First-principles data

| Formula | Symmetry | System | Method | Remark | Result | observed |
|---|---|---|---|---|---|---|
| orthorhombic YAgSe2 | P2_12_12_1 | H_i center, in the growth that favours it most | r²SCAN with HSE06 band edges | - | formation energy with Fermi level at valence band top (charge +1) 0.68 eV; formation energy with Fermi level at valence band top (charge 0) 2.58 eV; formation energy with Fermi level at valence band top (charge -1) 2.91 eV | - |
| orthorhombic TmAu3 | Pmmn | - | HSEsol | - | lattice constant a 4.918 Å; lattice constant b 6.014 Å; lattice constant c 5.028 Å | a = 5.068, b = 6.03, c = 4.93 Å (diffraction, on the paper's own axes) |
| trigonal ZrPtSe2Te2 | P3m1 | Sb_Se center (next to 3 Zr), 1 in 8 | mBEEF | - | density of states within about 0.4 eV of the Fermi level 0.208 states/eV per atom | - |
| tetragonal Ta3Ru4Zn | P4/mmm | - | r²SCAN | - | field gradient Vzz (Ru) 1.21 ×10²¹ V/m²; field gradient's asymmetry (Ru) 0.37; quadrupole coupling size (Ru) 13.5 MHz; highest NQR line (Ru) 3.95 MHz; field gradient Vzz (Zn) 0.25 ×10²¹ V/m²; field gradient's asymmetry (Zn) 0.00 | - |
| triclinic Mg2In4Bi3 | P-1 | - | r²SCAN+rVV10 | - | resistivity times mean free path along worst axis 23.9 ×10⁻¹⁶ Ω m² | - |
| PbSe0.244S0.756 | Fm-3m | random mixed crystal | r²SCAN+rVV10 | - | mixing energy 4.3 meV/atom; interaction parameter 0.046 eV per shared site; density 7.74 g/cm³; volume above Vegard's law 0.1 % | - |
| cubic Y3Si | Pm-3m | - | GGA-PBEsol | - | volume 24.1 Å³/atom | - |
| monoclinic NaUVO5 | C2/c | - | r²SCAN+U | - | site moments (U) 1.00 μB; site moments (V) 0.66 μB | - |
| monoclinic WRh2Pt2 | C2/m | - | r²SCAN | - | states at the Fermi level 1.07 per eV per atom | - |
| monoclinic LiSrGaN2 | C2/m | - | r²SCAN | - | distance to the next valence band 0.00 eV | - |
| C15H14N2OS | P-1 | - | r²SCAN+rVV10 | - | mean Bader basin volume (C) 10.5 Å³; mean Bader basin volume (H) 6.3 Å³; mean Bader basin volume (O) 17.2 Å³; mean Bader basin volume (N) 11.6 Å³; mean Bader basin volume (S) 31.6 Å³ | - |
| spurrite (Ca5Si2O8(CO3)) | - | V_Ca center, site 4e at 0.33 0.01 0.13 | r²SCAN with HSE06 band edges | further charges may be stable | unpaired electrons (charge -1) 1; unpaired electrons (charge -2) 0.00 | - |
| C2H8FN4O4P | Cc | - | r²SCAN+rVV10 | - | mean Bader basin volume (C) 4.1 Å³; mean Bader basin volume (H) 2.5 Å³; mean Bader basin volume (P) 2.9 Å³; mean Bader basin volume (O) 17.5 Å³; mean Bader basin volume (N) 15.5 Å³; mean Bader basin volume (F) 15.4 Å³ | - |
| hexagonal WMoSe4 | P-6m2 | - | HSE06+D3 | - | computed least direct gap 1.86 eV; computed band gap with spin-orbit coupling 1.06 eV; density 8.73 g/cm³; energy above competing phases 2 meV/atom | Mo0.5W0.5Se2 (monolayer, P63/mmc): optical gap = 1.57 eV (monolayer, 300 K, photoluminescence); WMoSe4 (alloy, P63/mmc): smallest direct gap = 1.6 eV (80 K, reflectance) |
| tetragonal Be2SnSiP4 | I-4 | - | r²SCAN + spin-orbit coupling | - | undoped Seebeck coefficient with scattering by density of states (600 K) -442 μV/K; undoped Seebeck coefficient with scattering by density of states (900 K) -286 μV/K | - |
| orthorhombic W2AlRh | Pmm2 | - | PET-OMat-S (machine-learned potential) | - | volume 15.3 Å³/atom | - |
| Ca3Mo2Si3O12 | Ia-3d | - | r²SCAN+U | - | volume 11.6 Å³/atom | - |
| monoclinic PtTiF6 | C2/m | - | r²SCAN+rVV10 | - | mean electron effective mass 2.50 m_e | - |
| tetragonal Cs2K2Mg4SbAs3 | I4mm | +0.75% biaxial strain in the (001) plane | GGA-PBEsol | without LO-TO splitting | highest zone-center phonon frequency 301 cm-1 | - |
| orthorhombic AgAlP2S6 | Fdd2 | - | r²SCAN | - | largest clamped film e31f 0.18 C/m²; largest harvesting figure 0.28 GPa | - |
| tetragonal La12Sc8Al11BO48 | I-4 | - | an estimate of Ce³⁺'s light (r²SCAN+U ΔSCF and a learned potential's force constants, scaled to measurement) | - | estimated energy of Ce³⁺'s 5d-4f emission 1.77 eV | - |
| tetragonal Nb2Pd3Ag | P4mm | - | LDA | - | density of states within about 0.2 eV of the Fermi level 0.717 states/eV per atom | - |
| Gd0.875Ca0.125TiO3 | Pnma | random alloy | r²SCAN+U | - | mean nearest neighbour distances (Gd–O) 2.47 Å; mean nearest neighbour distances (Ca–O) 2.51 Å | - |
| tetragonal BaAcGaO4 | I4mm | - | MACE-MPA-0 (machine-learned potential) | - | lowest optical phonon at the zone centre (negative if imaginary) 75.34 cm⁻¹ | - |